First-principles data

r²SCAN gives Li<sub>2</sub>Zn<sub>3</sub>P<sub>2</sub>H<sub>2</sub> [P3m1, no. 156] an average volume per atom of 17 Å³ per atom.
HSE06+D3 predicts that SnSe [Cmcm] has an average volume per atom of 25 Å³ per atom. When SnSe (Fm-3m) is measured, the volume is 27.27 Å³/atom (diffraction).
r²SCAN gives SrGe [P212121] an average volume per atom of 29 Å³ per atom. When SrGe (Cmcm) is measured, the volume is 28.46 Å³/atom (diffraction).
r2SCAN+rVV10 gives TaSe [Pnma] an average volume per atom of 18 Å³ per atom.